DFT results

* Cd4Se3S in P-43m: DFT-PBEsol mean linear thermal expansion coefficient at 300 K 3.904 10⁻⁶/K, mean Grüneisen parameter at 300 K 0.442, heat capacity at constant pressure at 300 K 191.04 J/(mol K), entropy at 298.15 K 330.88 J/(mol K)
* CsCl-type YCu: PET-OMAD-S (machine-learned potential) mean linear thermal expansion coefficient at 300 K 14.37 10⁻⁶/K, mean Grüneisen parameter at 300 K 1.551, heat capacity at constant pressure at 300 K 49.60 J/(mol K), entropy at 298.15 K 85.04 J/(mol K)
* Zr₂TaB₆ in R3̄m, #166: PET-OMAD-S (machine-learned potential) mean linear thermal expansion coefficient at 300 K 6.394 10⁻⁶/K, mean Grüneisen parameter at 300 K 1.550, heat capacity at constant pressure at 300 K 149.58 J/(mol K), entropy at 298.15 K 121.32 J/(mol K)
* Na in Im3̄m, #229, under an applied pressure of 4 GPa: DFT (LDA) mean linear thermal expansion coefficient at 300 K 22.86 10⁻⁶/K, mean Grüneisen parameter at 300 K 0.978, heat capacity at constant pressure at 300 K 24.89 J/(mol K), entropy at 298.15 K 40.88 J/(mol K); vs observed: Na (Im-3m) at ambient pressure: Grüneisen parameter 1.25 (293 K, from expansion), heat capacity 28.3 J/(mol K) (298 K), standard entropy 12.2 cal/(mol K) (298 K, heat capacity integration); Na (bcc, Im-3m) at ambient pressure: linear thermal expansion coefficient 71 10⁻⁶/K (293 to 373 K)
* γ-MgAgSb: DFT-PBEsol mean linear thermal expansion coefficient at 300 K 16.18 10⁻⁶/K, mean Grüneisen parameter at 300 K 1.845, heat capacity at constant pressure at 300 K 74.31 J/(mol K), entropy at 298.15 K 118.14 J/(mol K); vs observed: linear thermal expansion coefficient 21 10⁻⁶/K (300 to 693 K, high-temperature powder X-ray diffraction)
* SnSi₃ in P3m1, #156: DFT-PBEsol (remark: doubtful: differences from other cells or methods may come from unequal k-meshes, smearings or other settings) mean linear thermal expansion coefficient at 300 K 0.156 10⁻⁶/K, mean Grüneisen parameter at 300 K 0.022, heat capacity at constant pressure at 300 K 85.80 J/(mol K), entropy at 298.15 K 110.76 J/(mol K)
* diamond (C), under an applied pressure of 8 GPa: PET-OMAD-S (machine-learned potential) mean linear thermal expansion coefficient at 300 K 1.264 10⁻⁶/K, mean Grüneisen parameter at 300 K 0.909, heat capacity at constant pressure at 300 K 6.315 J/(mol K), entropy at 298.15 K 2.417 J/(mol K); vs observed: C (diamond, Fd-3m) at ambient pressure: linear thermal expansion coefficient 1 10⁻⁶/K (below 500 C), Grüneisen parameter 1.1 (derived from expansion, compressibility and heat capacity), heat capacity 6.113 J/(mol K) (298 K), standard entropy 2.377 J/(mol K) (298 K)
* zinc-blende AlAs in F-43m: DFT-PBE mean linear thermal expansion coefficient at 300 K 4.785 10⁻⁶/K, mean Grüneisen parameter at 300 K 0.618, heat capacity at constant pressure at 300 K 44.48 J/(mol K), entropy at 298.15 K 55.48 J/(mol K); vs observed: linear thermal expansion coefficient 5.2 10⁻⁶/K (300 K), Grüneisen parameter 0.66 (high-temperature value, thermal expansion), heat capacity 45.8 J/(mol K) (cubic, 300 K), standard entropy 60.2 J/(mol K) (cubic, 298 K)
* B2 RhAl in Pm3̄m, #221: DFT (LDA) mean linear thermal expansion coefficient at 300 K 8.303 10⁻⁶/K, mean Grüneisen parameter at 300 K 1.966, heat capacity at constant pressure at 300 K 45.22 J/(mol K), entropy at 298.15 K 49.42 J/(mol K)
* zinc-blende ZnSe in F4̄3m, #216: DFT-PBEsol mean linear thermal expansion coefficient at 300 K 7.155 10⁻⁶/K, mean Grüneisen parameter at 300 K 0.799, heat capacity at constant pressure at 300 K 47.54 J/(mol K), entropy at 298.15 K 72.54 J/(mol K); vs observed: linear thermal expansion coefficient 7 10⁻⁶/K (300 K), Grüneisen parameter 0.75 (high-temperature value, thermal expansion), heat capacity 49 J/(mol K) (polycrystal, CVD), standard entropy 71.1 J/(mol K) (cubic, 298 K)
* GaBP₂ in P4̄m2, #115: PET-OMAD-S (machine-learned potential) mean linear thermal expansion coefficient at 300 K 4.578 10⁻⁶/K, mean Grüneisen parameter at 300 K 0.763, heat capacity at constant pressure at 300 K 77.00 J/(mol K), entropy at 298.15 K 74.76 J/(mol K)
* CsCl-type CoAl: PET-OMAD-S (machine-learned potential) mean linear thermal expansion coefficient at 300 K 9.593 10⁻⁶/K, mean Grüneisen parameter at 300 K 1.636, heat capacity at constant pressure at 300 K 43.46 J/(mol K), entropy at 298.15 K 42.36 J/(mol K); vs observed: standard entropy 54.4 J/(mol K) (cubic, 298 K)
* Al₃BN₄ in P4̄3m, #215: DFT-PBEsol mean linear thermal expansion coefficient at 300 K 3.417 10⁻⁶/K, mean Grüneisen parameter at 300 K 0.925, heat capacity at constant pressure at 300 K 114.64 J/(mol K), entropy at 298.15 K 71.584 J/(mol K)
* CsCl-type PdMg: DFT-PBEsol mean linear thermal expansion coefficient at 300 K 14.86 10⁻⁶/K, mean Grüneisen parameter at 300 K 1.892, heat capacity at constant pressure at 300 K 47.94 J/(mol K), entropy at 298.15 K 64.46 J/(mol K)
* B1 ScSb: PET-OMAD-S (machine-learned potential) mean linear thermal expansion coefficient at 300 K 13.97 10⁻⁶/K, mean Grüneisen parameter at 300 K 1.766, heat capacity at constant pressure at 300 K 48.52 J/(mol K), entropy at 298.15 K 70.32 J/(mol K)
* Zn₄Te₃O in P4̄3m, #215: DFT-PBEsol mean linear thermal expansion coefficient at 300 K 7.753 10⁻⁶/K, mean Grüneisen parameter at 300 K 0.857, heat capacity at constant pressure at 300 K 190.40 J/(mol K), entropy at 298.15 K 311.28 J/(mol K)
* rock-salt ZnO in Fm-3m: DFT-PBEsol mean linear thermal expansion coefficient at 300 K 13.81 10⁻⁶/K, mean Grüneisen parameter at 300 K 2.121, heat capacity at constant pressure at 300 K 44.24 J/(mol K), entropy at 298.15 K 48.28 J/(mol K); vs observed: ZnO (Fm-3m): linear thermal expansion coefficient 15.9 10⁻⁶/K (nanostructure, 298 K, X-ray powder diffraction); ZnO (P63mc): standard entropy 43.64 J/(mol K) (single crystal, 298.15 K, calorimetry); ZnO (hexagonal, P63mc): heat capacity 40.2 J/(mol K) (single crystal); ZnO (wurtzite, P63mc): Grüneisen parameter 0.806 (single crystal, 293 K, ultrasonic pulse)
* ZrNi₂Si₂ in Fmmm, #69: PET-OMAD-S (machine-learned potential) mean linear thermal expansion coefficient at 300 K 10.98 10⁻⁶/K, mean Grüneisen parameter at 300 K 2.022, heat capacity at constant pressure at 300 K 111.15 J/(mol K), entropy at 298.15 K 125.35 J/(mol K)
* rock-salt SrSe in Fm3̄m, #225: PET-OMAD-S (machine-learned potential) mean linear thermal expansion coefficient at 300 K 17.98 10⁻⁶/K, mean Grüneisen parameter at 300 K 1.665, heat capacity at constant pressure at 300 K 49.84 J/(mol K), entropy at 298.15 K 82.18 J/(mol K)
* Cu in Fm-3m, at 1.5 GPa: DFT-PBEsol mean linear thermal expansion coefficient at 300 K 13.43 10⁻⁶/K, mean Grüneisen parameter at 300 K 1.992, heat capacity at constant pressure at 300 K 24.16 J/(mol K), entropy at 298.15 K 31.01 J/(mol K); vs observed: Cu (Fm-3m) at ambient pressure: linear thermal expansion coefficient 16.8 10⁻⁶/K (hard drawn), Grüneisen parameter 1.9 (from expansion, compressibility and specific heat), standard entropy 33.15 J/(mol K) (298.15 K); Cu (fcc, Fm-3m) at ambient pressure: heat capacity 24.5 J/(mol K) (293 K)
* rock-salt NaBr in Fm-3m: PET-OMAD-S (machine-learned potential) mean linear thermal expansion coefficient at 300 K 40.69 10⁻⁶/K, mean Grüneisen parameter at 300 K 1.658, heat capacity at constant pressure at 300 K 51.56 J/(mol K), entropy at 298.15 K 86.70 J/(mol K); vs observed: linear thermal expansion coefficient 41.8 10⁻⁶/K (cubic, single crystal), Grüneisen parameter 1.733 (rock salt, 295 K), heat capacity 51.2 J/(mol K) (cubic, 298 K), standard entropy 86.8 J/(mol K) (298.15 K, evaluated compilation)
* rock-salt NaF in Fm3̄m, #225: DFT-PBEsol mean linear thermal expansion coefficient at 300 K 32.22 10⁻⁶/K, mean Grüneisen parameter at 300 K 1.574, heat capacity at constant pressure at 300 K 47.32 J/(mol K), entropy at 298.15 K 51.74 J/(mol K); vs observed: linear thermal expansion coefficient 31.7 10⁻⁶/K (300 K), Grüneisen parameter 1.51 (NaCl structure, from thermal data), heat capacity 45.6 J/(mol K) (291 K), standard entropy 51.21 J/(mol K) (298 K)
* L12 CuPt₃: PET-OMAD-S (machine-learned potential) mean linear thermal expansion coefficient at 300 K 9.193 10⁻⁶/K, mean Grüneisen parameter at 300 K 2.310, heat capacity at constant pressure at 300 K 97.88 J/(mol K), entropy at 298.15 K 151.08 J/(mol K)
* cubic AlP: DFT-PBEsol mean linear thermal expansion coefficient at 300 K 2.785 10⁻⁶/K, mean Grüneisen parameter at 300 K 0.434, heat capacity at constant pressure at 300 K 41.32 J/(mol K), entropy at 298.15 K 42.60 J/(mol K); vs observed: linear thermal expansion coefficient 4.5 10⁻⁶/K (300 K), heat capacity 42 J/(mol K) (zincblende, 298.15 K), standard entropy 47.3 J/(mol K) (zincblende, 298.15 K)